Calculated properties

crystal, space group, system, theory, remark, result, expt.
In4Y3LaO12, "Pm, no. 6", -, HSE, -, electron effective mass 0.39 m_e, -
a-SiO2/largely crystalline HfO2 stack with a dipole layer of 75% Ga/25% Al oxide, -, -, r2SCAN with HSE06's opening, a learned potential made the glass, theoretical band gap of the slab 4.928 eV, -
MgZn3O4, R-3m, at 4 GPa, GGA-PBEsol, -, theoretical min. direct gap 1.660 eV, "Mg0.25Zn0.75O (alloy, wurtzite, P63mc): band gap = 3.8 eV (film, 300 K, optical absorption)"
Li2AgPuCl8, P-1, -, r2SCAN+U, -, magnetic moment 0.00 μ_B/atom, -